Within DFT-r2SCAN, intermetallic Ba2Sr3Pd2 (C2/m) is found to have an unscreened Drude plasma frequency ħω_p of 1.83 eV, a −Re(ε)/Im(ε) at a wavelength of 633 nm of 0.54, a solar absorptance αs (opaque) of 45 %, a VLT (10 nm film) of 48 % and a spectral width of the hyperbolic regime of 0.00 eV.

intermetallic Zr3NbZn2 (Cmmm) was studied in DFT-r2SCAN, where its unscreened Drude plasma frequency ħω_p equals 2.59 eV, its minimum unscreened plasma energy over polarizations equals 2.50 eV, its lowest plasmon energy ħω_pl equals 16.03 eV, its solar absorptance αs (opaque) equals 40 %, its VLT (10 nm film) equals 19 % and its spectral width of the hyperbolic regime equals 0.00 eV.

Within DFT-r2SCAN, intermetallic Pd9InSn2 (P4/mmm) is found to have an unscreened Drude plasma frequency ħω_p of 3.73 eV, a minimum unscreened plasma energy over polarizations of 3.51 eV, a −Re(ε)/Im(ε) at a wavelength of 633 nm of 0.34, a solar absorptance αs (opaque) of 37 %, a VLT (10 nm film) of 17 % and a spectral width of the hyperbolic regime of 0.00 eV.

intermetallic Ca3Zn2In2 (Cmmm) was studied in DFT-r2SCAN, where its unscreened Drude plasma frequency ħω_p equals 5.52 eV, its minimum unscreened plasma energy over polarizations equals 4.08 eV, its lowest plasmon energy ħω_pl equals 11.42 eV, its −Re(ε)/Im(ε) at a wavelength of 633 nm equals 1.1, its solar absorptance αs (opaque) equals 30 % and its VLT (10 nm film) equals 40 %.

Sr2Ag3InGa4 (P-4m2) was studied in DFT-r2SCAN, where its unscreened Drude plasma frequency ħω_p equals 5.25 eV, its minimum unscreened plasma energy over polarizations equals 4.11 eV, its lowest plasmon energy ħω_pl equals 11.62 eV, its −Re(ε)/Im(ε) at a wavelength of 633 nm equals 0.75, its solar absorptance αs (opaque) equals 32 % and its VLT (10 nm film) equals 34 %.

intermetallic Sr6RhIr (C2/m) was studied in r²SCAN+rVV10, where its unscreened Drude plasma frequency ħω_p equals 2.56 eV, its minimum unscreened plasma energy over polarizations equals 2.45 eV, its lowest plasmon energy ħω_pl equals 5.79 eV, its −Re(ε)/Im(ε) at a wavelength of 633 nm equals 0.33, its solar absorptance αs (opaque) equals 48 % and its VLT (10 nm film) equals 45 %.

Within DFT-r2SCAN, intermetallic LaRuCuGa2 (P4/nmm) is found to have an unscreened Drude plasma frequency ħω_p of 4.35 eV, a minimum unscreened plasma energy over polarizations of 3.61 eV, a lowest plasmon energy ħω_pl of 13.11 eV, a −Re(ε)/Im(ε) at a wavelength of 633 nm of 0.47, a solar absorptance αs (opaque) of 37 % and a VLT (10 nm film) of 29 %.

MnFe (P-3m1) was studied in DFT-r2SCAN, where its unscreened Drude plasma frequency ħω_p equals 3.51 eV, its minimum unscreened plasma energy over polarizations equals 2.54 eV, its lowest plasmon energy ħω_pl equals 9.27 eV, its −Re(ε)/Im(ε) at a wavelength of 633 nm equals 0.11, its solar absorptance αs (opaque) equals 38 % and its VLT (10 nm film) equals 23 %.

SrPd3Sb (strontium palladium antimonide) (Imma) was studied in DFT-r2SCAN, where its unscreened Drude plasma frequency ħω_p equals 3.44 eV, its minimum unscreened plasma energy over polarizations equals 2.98 eV, its −Re(ε)/Im(ε) at a wavelength of 633 nm equals 0.08, its solar absorptance αs (opaque) equals 47 %, its VLT (10 nm film) equals 31 % and its spectral width of the hyperbolic regime equals 0.00 eV.

Within DFT-r2SCAN, In5Ge (indium germanide) (Cmmm) is found to have an unscreened Drude plasma frequency ħω_p of 8.08 eV, a minimum unscreened plasma energy over polarizations of 6.05 eV, a lowest plasmon energy ħω_pl of 11.81 eV, a −Re(ε)/Im(ε) at a wavelength of 633 nm of 1.9, a solar absorptance αs (opaque) of 13 % and a VLT (10 nm film) of 13 %.

Within DFT-r2SCAN, Ti4Ni5Cu (P4/mmm) is found to have an unscreened Drude plasma frequency ħω_p of 4.13 eV, a minimum unscreened plasma energy over polarizations of 2.63 eV, a lowest plasmon energy ħω_pl of 14.99 eV, a solar absorptance αs (opaque) of 42 %, a VLT (10 nm film) of 25 % and a spectral width of the hyperbolic regime of 0.00 eV.

Within DFT-r2SCAN, W2Ga3Al4 (C2/m) is found to have an unscreened Drude plasma frequency ħω_p of 3.13 eV, a minimum unscreened plasma energy over polarizations of 2.93 eV, a lowest plasmon energy ħω_pl of 18.00 eV, a solar absorptance αs (opaque) of 50 %, a VLT (10 nm film) of 20 % and a spectral width of the hyperbolic regime of 0.00 eV.

Zr2InN (zirconium indium nitride) (R-3m) was studied in DFT-r2SCAN, where its unscreened Drude plasma frequency ħω_p equals 3.90 eV, its minimum unscreened plasma energy over polarizations equals 3.76 eV, its lowest plasmon energy ħω_pl equals 14.73 eV, its solar absorptance αs (opaque) equals 44 %, its VLT (10 nm film) equals 21 % and its spectral width of the hyperbolic regime equals 0.00 eV.

Within DFT-r2SCAN, LaAlSi (lanthanum aluminum silicide) (I41md) is found to have an unscreened Drude plasma frequency ħω_p of 1.55 eV, a minimum unscreened plasma energy over polarizations of 1.41 eV, a lowest plasmon energy ħω_pl of 13.94 eV, a −Re(ε)/Im(ε) at a wavelength of 633 nm of 0.07, a solar absorptance αs (opaque) of 47 % and a VLT (10 nm film) of 32 %. In experiments on it, the plasma energy is 1.49 eV (single crystal, 295 K, infrared reflectivity).

HfOsP (hafnium osmium phosphide) (P-62m) was studied in DFT-r2SCAN, where its unscreened Drude plasma frequency ħω_p equals 3.24 eV, its minimum unscreened plasma energy over polarizations equals 2.28 eV, its lowest plasmon energy ħω_pl equals 22.86 eV, its solar absorptance αs (opaque) equals 49 %, its VLT (10 nm film) equals 24 % and its spectral width of the hyperbolic regime equals 0.00 eV.

Within r²SCAN+rVV10, intermetallic Y2MgBi (P4/mmm) is found to have an unscreened Drude plasma frequency ħω_p of 2.15 eV, a minimum unscreened plasma energy over polarizations of 1.69 eV, a lowest plasmon energy ħω_pl of 13.25 eV, a solar absorptance αs (opaque) of 49 %, a VLT (10 nm film) of 21 % and a spectral width of the hyperbolic regime of 0.00 eV.

intermetallic MnFeCoAl (F-43m) was studied in DFT-r2SCAN, where its unscreened Drude plasma frequency ħω_p equals 3.30 eV, its lowest plasmon energy ħω_pl equals 16.60 eV, its solar absorptance αs (opaque) equals 46 %, its VLT (10 nm film) equals 17 % and its average imaginary part of the interband relative permittivity (800–2500 nm) equals 20.

CaNi9Si2 (I41/amd) was studied in DFT-r2SCAN, where its unscreened Drude plasma frequency ħω_p equals 3.03 eV, its minimum unscreened plasma energy over polarizations equals 2.84 eV, its lowest plasmon energy ħω_pl equals 15.57 eV, its −Re(ε)/Im(ε) at a wavelength of 633 nm equals 0.35, its solar absorptance αs (opaque) equals 34 % and its VLT (10 nm film) equals 21 %.

Within DFT-r2SCAN, intermetallic Ni3Pd2In8 (Cmmm) is found to have an unscreened Drude plasma frequency ħω_p of 6.03 eV, a minimum unscreened plasma energy over polarizations of 5.76 eV, a lowest plasmon energy ħω_pl of 12.15 eV, a −Re(ε)/Im(ε) at a wavelength of 633 nm of 0.14, a solar absorptance αs (opaque) of 32 % and a VLT (10 nm film) of 28 %.

Within DFT-r2SCAN, LaMg2 (P6/mmm) is found to have an unscreened Drude plasma frequency ħω_p of 3.79 eV, a minimum unscreened plasma energy over polarizations of 2.94 eV, a lowest plasmon energy ħω_pl of 11.18 eV, a −Re(ε)/Im(ε) at a wavelength of 633 nm of 0.72, a solar absorptance αs (opaque) of 32 % and a VLT (10 nm film) of 28 %.

Within DFT-r2SCAN, intermetallic Pd5AgGa (P4/mmm) is found to have an unscreened Drude plasma frequency ħω_p of 5.33 eV, a minimum unscreened plasma energy over polarizations of 4.78 eV, a −Re(ε)/Im(ε) at a wavelength of 633 nm of 0.39, a solar absorptance αs (opaque) of 37 %, a VLT (10 nm film) of 27 % and a spectral width of the hyperbolic regime of 0.00 eV.

SrAgF6 (strontium silver fluoride) (R-3m) was studied in DFT-r2SCAN, where its unscreened Drude plasma frequency ħω_p equals 1.86 eV, its minimum unscreened plasma energy over polarizations equals 1.53 eV, its lowest plasmon energy ħω_pl equals 1.23 eV, its width of the transparency window above the plasmon equals 0.78 eV, its solar absorptance αs (opaque) equals 75 % and its VLT (10 nm film) equals 77 %.

Within DFT-r2SCAN, LaIr2Si (I41/amd) is found to have an unscreened Drude plasma frequency ħω_p of 2.14 eV, a minimum unscreened plasma energy over polarizations of 1.83 eV, a lowest plasmon energy ħω_pl of 15.42 eV, a solar absorptance αs (opaque) of 46 %, a VLT (10 nm film) of 20 % and a spectral width of the hyperbolic regime of 0.00 eV.

Within DFT-r2SCAN, CaPt2Si2 (calcium platinum silicide) (I4/mmm) is found to have an unscreened Drude plasma frequency ħω_p of 5.39 eV, a minimum unscreened plasma energy over polarizations of 4.89 eV, a lowest plasmon energy ħω_pl of 18.10 eV, a −Re(ε)/Im(ε) at a wavelength of 633 nm of 0.61, a solar absorptance αs (opaque) of 36 % and a VLT (10 nm film) of 44 %.

Within DFT-r2SCAN, intermetallic CoIr3 (P4/mmm) is found to have an unscreened Drude plasma frequency ħω_p of 7.44 eV, a minimum unscreened plasma energy over polarizations of 6.60 eV, a −Re(ε)/Im(ε) at a wavelength of 633 nm of 0.63, a solar absorptance αs (opaque) of 23 %, a VLT (10 nm film) of 10 % and a spectral width of the hyperbolic regime of 0.00 eV.

Within DFT-r2SCAN, intermetallic TiPt2Zn2 (Cmmm) is found to have an unscreened Drude plasma frequency ħω_p of 5.33 eV, a minimum unscreened plasma energy over polarizations of 3.55 eV, a lowest plasmon energy ħω_pl of 13.38 eV, a −Re(ε)/Im(ε) at a wavelength of 633 nm of 0.17, a solar absorptance αs (opaque) of 42 % and a VLT (10 nm film) of 32 %.

Within DFT-r2SCAN, intermetallic ZrNb5 (Cmmm) is found to have an unscreened Drude plasma frequency ħω_p of 6.36 eV, a minimum unscreened plasma energy over polarizations of 5.25 eV, a lowest plasmon energy ħω_pl of 10.34 eV, a −Re(ε)/Im(ε) at a wavelength of 633 nm of 0.32, a solar absorptance αs (opaque) of 31 % and a VLT (10 nm film) of 25 %.

Within DFT-r2SCAN, intermetallic NiRu2Ga3 (Cmmm) is found to have an unscreened Drude plasma frequency ħω_p of 4.78 eV, a minimum unscreened plasma energy over polarizations of 4.06 eV, a lowest plasmon energy ħω_pl of 19.82 eV, a solar absorptance αs (opaque) of 46 %, a VLT (10 nm film) of 27 % and a spectral width of the hyperbolic regime of 0.00 eV.

MgSb (magnesium antimonide) (Pnma) was studied in r²SCAN+rVV10, where its unscreened Drude plasma frequency ħω_p equals 5.52 eV, its minimum unscreened plasma energy over polarizations equals 0.86 eV, its lowest plasmon energy ħω_pl equals 13.45 eV, its solar absorptance αs (opaque) equals 53 % and its spectral width of the hyperbolic regime equals 1.82 eV.

Within DFT-r2SCAN, intermetallic SmGa2 (P6/mmm) is found to have an unscreened Drude plasma frequency ħω_p of 4.63 eV, a minimum unscreened plasma energy over polarizations of 4.14 eV, a lowest plasmon energy ħω_pl of 13.91 eV, a solar absorptance αs (opaque) of 51 %, a VLT (10 nm film) of 28 % and a spectral width of the hyperbolic regime of 0.00 eV.

Within r²SCAN+rVV10, Ca2S (calcium sulfide) (R-3m) is found to have an unscreened Drude plasma frequency ħω_p of 1.97 eV, a minimum unscreened plasma energy over polarizations of 1.04 eV, a lowest plasmon energy ħω_pl of 2.19 eV, a width of the transparency window above the plasmon of 0.00 eV, a −Re(ε)/Im(ε) at a wavelength of 633 nm of 1.4 and a solar absorptance αs (opaque) of 56 %.

Within DFT-r2SCAN, intermetallic Sc2NiCu (P4/mmm) is found to have an unscreened Drude plasma frequency ħω_p of 6.12 eV, a minimum unscreened plasma energy over polarizations of 5.99 eV, a lowest plasmon energy ħω_pl of 13.23 eV, a −Re(ε)/Im(ε) at a wavelength of 633 nm of 0.11, a solar absorptance αs (opaque) of 40 % and a VLT (10 nm film) of 49 %.